Simulation summary

- F5InZr (P2_1/c, no. 14): DFT (r2SCAN) volume 15.2 Å³/atom
- Ac5Rh2 (C2/c, no. 15): DFT (r2SCAN) volume 34.8 Å³/atom
- MgNa6Si8 (Pa-3, no. 205): DFT (r2SCAN) volume 25.9 Å³/atom
- ν-dysprosium orthoborate (P-1, no. 2): r²SCAN0 volume 10.9 Å³/atom
- VSeF2 (P21): r²SCAN+U+rVV10 volume 16.2 Å³/atom
- Nb3Ta4Ti (Pmmm, no. 47): DFT (r2SCAN) volume 17.9 Å³/atom
- CoNb4RuTa4 (Cmmm, no. 65): hybrid DFT (HSE06) volume 16.8 Å³/atom
- AlIn3N3P (P3m1, no. 156): HISS volume 16.1 Å³/atom
- InNi2Ti (Fm-3m, no. 225): DFT (r2SCAN) volume 13.9 Å³/atom
- Ag2Cs3I (P4/mmm, no. 123), +3% [100] uniaxial strain: DFT (PBEsol) volume 43.1 Å³/atom
- AlGa3N3P (Pm, no. 6), +0.8% [100] uniaxial strain: SevenNet-0 (machine-learned potential) volume 13.5 Å³/atom
- ClHLi2 (R-3m, no. 166): SCAN volume 13.1 Å³/atom
- SnO2 (tin(IV) oxide) (Ibam, no. 72): rigid-ion Morse (force field) volume 17.4 Å³/atom [experimental value: SnO2 (P42/mnm): volume = 11.92 Å³/atom (diffraction)]
- CdRb2SnTe4 (I-42m, no. 121): PET-OMAD-S+D3(BJ) (machine-learned potential) volume 32.2 Å³/atom
- tetragonal barium dioxide: DFT (PBEsol) volume 16.0 Å³/atom [experimental value: volume = 16.33 Å³/atom (diffraction)]
- F8NpRb3 (I4/mmm, no. 139): DFT (r2SCAN) volume 19.1 Å³/atom